First-principles data

formula & space group & theory & result & measured \\
\hline
ScPaTe4 & P2/m & HSE06 hybrid DFT & calculated min. direct gap 1.59 eV; calculated SOC-corrected band gap 1.32 eV; calculated direct band gap with SOC 1.46 eV & - \\
monoclinic C$_{7}$H$_{6}$O$_{4}$S & P2$_{1}$/c & HSE06 hybrid DFT & calculated min. direct gap 3.84 eV; calculated SOC-corrected band gap 3.82 eV & - \\
rhombohedral Y$_{2}$SeF$_{4}$ & R$\bar{3}$m & r2SCAN meta-GGA & calculated min. direct gap 3.76 eV & - \\
MgZn3O4 & Cm & HSE06 hybrid DFT & calculated min. direct gap 3.08 eV & Mg0.25Zn0.75O (alloy, wurtzite, P63mc): band gap = 3.8 eV (film, 300 K, optical absorption) \\